According to HSE06, tetragonal rubidium iron fluoride Rb2FeF5 (P4/mmm, No. 123) (+3% [001] uniaxial strain) has a mean strain normal to the load axis of -0.874 %.
According to SevenNet-l3i5 (machine-learned potential), tetragonal intermetallic CaLaZn (I4mm, No. 107) (remark: without LO-TO splitting) has an ω_max(Γ) of 120 cm^-1.
According to r2SCAN, Ca2IrPd3Sn4 (P-4m2) has an unscreened plasma frequency of 4.44 eV, an RMS Fermi velocity of 6.35 ×10⁵ m/s, a ρ_0λ product of 16.6 ×10⁻¹⁶ Ω m², a smallest intraband plasma frequency of 1.77 eV, a highest plasma frequency ω_p in any direction of 5.29 eV and a ρλ product along the best axis of 11.6 ×10⁻¹⁶ Ω m².
According to r2SCAN with spin–orbit coupling, electron carriers in tetragonal copper mercury gallium sulfide CuHg2GaS4 (I-4, No. 82) (remark: The undoped crystal's own electrons and holes change the coefficient by 10 μV/K or more up to 10¹⁸ per cm³ at 600 K and up to 10¹⁹ at 900 K, and the second set's often at heavier doping and lower temperature too. Those values hang on the gap, and on giving electrons and holes the same relaxation time. r2SCAN usually makes a gap too narrow. HSE06 gives these bands a gap of 0.97 eV) has a thermoelectric power at 600 K and a carrier density of 1e+18 cm⁻³ of -124 uV/K and a thermoelectric power at 600 K and a carrier density of 1e+19 cm⁻³ of -103 uV/K.
According to r2SCAN+rVV10, Pnma NiGe (101) on top of Pm-3m CsPbCl3 (110) (remark: this method failed a lab check: work of separation) has a work of separation of 0.760 J m⁻².
At the r2SCAN+rVV10 level, rhombohedral nickel gold telluride Ni3Au3Te8 (R-3m, No. 166) shows a net magnetization of 0.00 μB/atom.
At the r2SCAN level, monoclinic yttrium tungsten nitride YWN3 (Pm, No. 6) shows an E(VB) − E(VB−1) of 0.96 eV.
According to r2SCAN, hexagonal intermetallic BaNi3Au2 (P6/mmm, No. 191) has a Ba-site V_zz of 12.9 ×10²¹ V/m², an EFG asymmetry (Ba) of 0.00, a magnitude of C_Q(Ba) of 73.7 MHz and a highest ν_NQR(Ba) of 36.8 MHz.
According to r2SCAN+U, MgZrV2O6 (P1) has an effective mass of holes at an angle of 3° to [111] of 5.4 m_0 and an effective mass of holes at an angle of 7° to [1−11] of 36 m_0.
At the HSE06 level, orthorhombic titanium tin oxide TiSn3O8 (Immm, No. 71) shows a crystal density of 6.332 g/cm³, an average distance from each atom to its closest neighbor of 1.998 angstrom, an a-axis length of 6.276 angstrom, a b lattice parameter of 6.660 angstrom, a c of 6.675 angstrom and an average distance between Sn and its 6 nearest neighbours of 2.057 angstrom.
According to r2SCAN, La2Rh3AgGe4 (P-4m2) has a La-site V_zz of 4.47 ×10²¹ V/m², an EFG asymmetry (La) of 0.69, a magnitude of C_Q(La) of 22.3 MHz, a highest ν_NQR(La) of 4.53 MHz, an Ag-site V_zz of 4.87 ×10²¹ V/m² and an EFG asymmetry (Ag) of 0.00.
At the PBE0 level, a vacancy of La next to interstitial H in hexagonal La2O3 (P-3m1) (remark: the host may rearrange around v_La–H_i(+1); the host may rearrange around v_La–H_i(0)) shows a (0/+1) CTL above the VBM of 1.36 eV.
According to r2SCAN, α-ThSi2-type LaSi2 (I41/amd) has an EPC constant λ of 0.53, a percentage of the electron-phonon coupling constant λ from the three lowest branches of 21 %, a superconducting T_c of 1.9 K, an anisotropic T_c of 1.9 K, a McMillan T_c of 2.2 K and a superconducting transition temperature from the Allen–Dynes formula of 2.3 K. In the lab, it shows a superconducting temperature of 2.3 K (from the heat capacity).
At the PBEsol level, monoclinic Ag2CdS2Se2Si (C2, No. 5) (remark: doubtful) shows a static dielectric constant of 11.1.
According to r2SCAN+rVV10, the (010) orthorhombic Br4LiTe surface (Cccm, No. 66) has a work function of 5.48 eV.
At the r2SCAN level, tetragonal intermetallic YCu8Al4 (I4/mmm, No. 139) shows an Y-site V_zz of 2.25 ×10²¹ V/m², an EFG asymmetry (Y) of 0.00, an Al-site V_zz of -1.05 ×10²¹ V/m², an EFG asymmetry (Al) of 0.34, a magnitude of C_Q(Al) of 3.72 MHz and a highest ν_NQR(Al) of 1.09 MHz.
According to r2SCAN, Zr2RuPtSb2 (I-42d) has a bulk modulus B_0 of 149 GPa.
At the r2SCAN level, orthorhombic hafnium zinc nitride Hf3ZnN (Cmcm, No. 63) shows a mean atoms-in-molecules (AIM) charge on Hf of 1.23 e, a mean atoms-in-molecules (AIM) charge on Zn of -1.66 e and a mean atoms-in-molecules (AIM) charge on N of -2.02 e.
According to r2SCAN+rVV10, orthorhombic GdIPo (Pmmn, No. 59) has an absolute local spin moment on Gd including SOC of 7.00 Bohr magnetons.
At the r2SCAN level, monoclinic KN3O11U (C2/c, No. 15) shows an energy offset of the second conduction band from the first of 0.00 eV, a m_h* of 21 m_0, a m_dh* of 16 m_0, an effective DOS N_v (T = 300 K) of 1.7e+21 per cm³ and an E(VB) − E(VB−1) of 0.00 eV.
According to r2SCAN, the (010) monoclinic AsNpS surface (P21/m, No. 11) (top layer AsNpS, then AsNpS) has an outward relaxation of surface Np atoms relative to the slab center of -0.27 angstrom, an outward relaxation of surface As atoms relative to the slab center of -0.09 angstrom and an outward relaxation of surface S atoms relative to the slab center of 0.08 angstrom.
According to r2SCAN with spin–orbit coupling, CrSnF4 (C2/c) has a m_L(Cr) with the spin axis along [0.53 0 1] of -0.036 Bohr magnetons.
At the r2SCAN with spin–orbit coupling level, electrons in hexagonal YGaO3 (P63cm) shows a peak τ-scaled power factor σS²/τ at room temperature of 2.5 ×10¹⁰ W/(m K² s) and a peak τ-scaled power factor σS²/τ at 900 K of 14 ×10¹⁰ W/(m K² s).
According to HSE06, LuNi2O4 (Fd-3m) has a computed band gap in one spin channel of 5.15 eV.